crystal & symmetry & case & method & remark & result & experiment \\
\hline
Tl$_{3}$Bi$_{2}$MnTe$_{6}$ & C2/m & - & r2SCAN+rVV10 & - & nearest neighbours (Mn–Te) 2.89 Å; nearest neighbours (Bi–Te) 3.12 Å; nearest neighbours (Tl–Te) 3.29 Å & - \\
CuMn$_{4}$S$_{8}$ & F-43m & - & r2SCAN+SOC & - & orbital moments (spins along a, Cu) 0.011 μB & - \\
TiAl (titanium monoaluminide) & Pmma & - & r²SCAN & - & volume 16.2 Å³ per atom & - \\
scheelite-type yttrium vanadate & - & - & r²SCAN & - & volume 11.8 Å³ per atom & YVO4 (I41/amd): volume 13.28 Å³/atom (diffraction) \\
crednerite CuMnO$_{2}$ & - & gap: own, wavelength: 589, thickness: 500 & r2SCAN+U+rVV10 with independent particles and r2SCAN+U+rVV10's gap, where absorption reaches 1 per μm & by direct transitions alone, 0.26 eV above the indirect gap & photon energy at which absorption reaches 1 per μm 1.40 eV & - \\
In2Se3 & Cc & O on Se's site, site 4a at 0.14 0.27 0.9, in the growth that favours it most & r2SCAN+rVV10 with HSE06 band edges & - & formation energy with Fermi level at valence band top (charge 0) 0.95 eV; formation energy with Fermi level at valence band top (charge -1) 3.06 eV & - \\
Ba$_{2}$YV$_{2}$F$_{11}$ & P3$_{2}$ & - & r2SCAN+U & - & electrons per atom (filled shells, Ba 5p) 5.9; band centre from the valence band top (filled shells, Ba 5p) -12.96 eV; electrons per atom (filled shells, Y 4d) 1.0; band centre from the valence band top (filled shells, Y 4d) -7.02 eV; electrons per atom (filled shells, V 3d) 3.4; band centre from the valence band top (filled shells, V 3d) -0.99 eV & - \\
tetragonal Hf$_{2}$Si(101)/cubic Rh(100) & - & - & r2SCAN+rVV10 & - & work of separation 5.51 J/m²; shortest distance across 2.33 Å; contact potential -1.62 eV & - \\
ZnB2O4 & C2/c & at 600 K & r²SCAN & - & lattice thermal conductivity 5.4 W/(m K); isotopically pure lattice thermal conductivity 5.5 W/(m K); lattice thermal conductivity in 100 nm grains 4.9 W/(m K); lattice thermal diffusivity 1.3 mm²/s; isochoric heat capacity 4.25 MJ/(m³ K); heat capacity weighted anharmonic linewidth percent of frequency 3.5 & - \\
K$_{3}$NaOs$_{2}$O$_{9}$ & P6$_{3}$/mmc & - & r²SCAN & - & mean Bader basin volume (K) 19.0 Å³; mean Bader basin volume (Na) 7.5 Å³; mean Bader basin volume (Os) 9.6 Å³; mean Bader basin volume (O) 15.2 Å³ & - \\
Sr$_{4}$AgIn & P2$_{1}$/m & - & r²SCAN & - & nearest neighbours (Sr–Ag) 3.18 Å; nearest neighbours (Sr–In) 3.32 Å & - \\
CdIn2GeAs4 & I-42m & Sn on In's site & HSE & - & transition level above valence band (+1/0) 0.47 eV; transition level below conduction band (+1/0) 0.00 eV & - \\
non-crystalline Te-Sb-Ge (33 at.% Sb and 27 at.% Ge, balance Te) & - & - & r2SCAN with HSE06's shift & a learned potential made the glass; this method failed a lab check: Tauc gap, between like materials & calculated Tauc gap 0.393 eV & - \\
Li3Mn2ScSe6 & C2/m & - & r²SCAN & - & formation energy -1.27 eV per atom & - \\
Hf$_{3}$FeZn$_{2}$ & Cmmm & - & r²SCAN & - & formation energy -0.21 eV per atom & - \\
BaV$_{2}$Cl$_{6}$ & P-31m & - & r2SCAN+U+rVV10 & - & formation energy -2.01 eV per atom & - \\
Ca$_{2}$PtZn & Amm2 & - & r²SCAN & - & permittivity at 633 nm (ε1) -3.0; permittivity at 633 nm (ε2) 11 & - \\
CuZnGaSe$_{3}$ & Cm & at 600 K & r²SCAN & - & cubic forces at classical thermal displacements percent of harmonic 29; four phonon percent of heat carrying phonons scattering 24; tunnelling percent of conductivity 4 & - \\
ordered Ge$_{0.125}$Si$_{0.875}$ & P6$_{3}$mc & - & r²SCAN & - & bulk modulus 94 GPa & - \\
forsterite (dimagnesium silicate) & Pnma & N substitutional on O, site 4c at 0.41 0.25 0.27 & r2SCAN with HSE06 band edges & - & unpaired electrons (charge +1) 2; unpaired electrons (charge 0) 1; unpaired electrons (charge -1) 0.00 & - \\
Li2HfF6 & P-31m & - & r²SCAN & - & mean static permittivity 8.0; mean polar phonon 64 meV; mean phonon 38 meV & - \\
TaV$_{2}$Mo$_{8}$ & C2/m & - & r²SCAN & - & interband ε2 (0.5 eV) 59; interband ε2 (0.75 eV) 43; interband ε2 (1 eV) 43; interband ε2 (1.25 eV) 41; interband ε2 (1.5 eV) 34; interband ε2 (2 eV) 27 & - \\
TlI-type silver monochloride & - & - & r²SCAN & - & electron mass (along a) 0.25 m_e; electron mass (along c) 0.26 m_e; electron mass (along b) 0.38 m_e & AgCl (Fm-3m): electron mass 0.3988 m_e (cyclotron resonance); AgCl (phase not stated): electron mass 0.411 m_e (polaron mass, at 5 K or lower, cyclotron resonance) \\
KAuC$_{2}$ & P4$_{2}$/mmc & +1.2% biaxial strain in the (001) plane & PET-OMat-S (machine-learned potential) & - & volume 26.8 Å³ per atom & - \\
GdPoI & Pmmn & - & r2SCAN+rVV10 shifted to the HSE06 gap & - & refractive index at long wavelengths 2.63; electronic permittivity 6.94; refractive index at 589 nm 3.19; birefringence at long wavelengths 0.322; birefringence at 589 nm 0.788; onset of direct absorption at 1 per μm 2.08 eV & - \\
Na2Ca2RuNb3O12 & P21/m & double counting: following, bands: r2scan, kelvin: 600 & r2SCAN+DMFT at 600 K & - & magnetic ions' share of the states at the poorer edge of the gap by DMFT, taken as 0 if there is no gap or a wide band sets it 0.00 % & - \\
CoNi$_{2}$CuSn$_{4}$ & P3m1 & - & r2SCAN+rVV10 & - & density of states within about 0.2 eV of the Fermi level 0.548 states/eV per atom & - \\
MgCd3 & Pm-3m & on the lattice of MgIn3 & vdW-DF3-opt2 & - & density of states within about 0.2 eV of the Fermi level 0.408 states/eV per atom; mean Fermi velocity 12.33 10⁵ m/s & - \\
orthorhombic LaInO$_{3}$(001)/rhombohedral Ba$_{3}$Nb$_{2}$O$_{8}$(01-12) & - & - & r2SCAN+rVV10 & - & work of separation 1.24 J/m²; shortest distance across 2.43 Å; interface dipole 0.397 eV & - \\
non-crystalline SiN$_{1.333}$ & - & N interstitial & HSE & this method failed its lab check in oxides; a learned potential made the glass & standard deviation over sites of the transition level above valence band (+1/0) 0.42 eV; standard deviation over sites of the transition level above valence band (0/-1) 0.70 eV; standard deviation over sites of the transition level above valence band (-1/-2) 0.94 eV; standard deviation over sites of the transition level above valence band (-2/-3) 1.02 eV; standard deviation over sites of the transition level above valence band (+1/-1) 0.53 eV; standard deviation over sites of the transition level above valence band (-1/-3) 0.92 eV & - \\
CaYAl3O7 & Cmm2 & - & r²SCAN & - & mean electron effective mass 0.51 electron masses & - \\
ordered FeAs$_{1.5}$P$_{0.5}$ & Pm & - & r²SCAN & - & gap slope with pressure 5.4 meV/GPa; calculated gap slope with log volume -0.84 eV; calculated least direct gap slope with log volume -1.31 eV; hydrostatic bulk modulus 156 GPa & - \\